Computed values

hexagonal titanium(10-10)/tetragonal magnesium fluoride (100)
functional: r²SCAN+rVV10
shortest distance across: 1.99 Å
interface dipole: -0.36 eV

silicon(001) contacted by gadolinium disilicide, with segregated Se
functional: r²SCAN with HSE06 band edges
remark: this method failed its lab check; 4f levels left out
electron barrier: 0.56 eV
hole barrier: 0.56 eV

O₄RuZn (P2/c, #13), (001) face, terminated by O over O
functional: r²SCAN
surface energy: 0.96 J/m2

CdSe₈Zn₇ (F-43m, #216), substitutional Al on the Zn site (AlZn), at (0.0, 0.25, 0.25), Wyckoff 24g, synthesis conditions most conducive to this defect
functional: r²SCAN with HSE06 band edges
remark: further charges may be stable
formation energy with Fermi level in mid gap: -0.30 eV

AuO₂Rh (R-3m, #166)
functional: r²SCAN
net moment: 0.00 μB/atom

Bi₂K₂SnZn (P3m1, #156)
functional: r²SCAN
lowest optical phonon at the zone centre (negative if imaginary): 13.62 cm⁻¹

Ag₁₆InSr₂ (R3m, #160)
functional: r²SCAN
nearest neighbours (Ag–In): 2.78 Å
nearest neighbours (Ag–Ag): 2.79 Å
nearest neighbours (Sr–Ag): 3.40 Å

O₈P₂SrTi (P-3m1, #164)
functional: LAK
volume: 13.2 Å³/atom
measured: O8P2SrTi (C2/c): volume 12.90 Å³/atom (293 K, diffraction)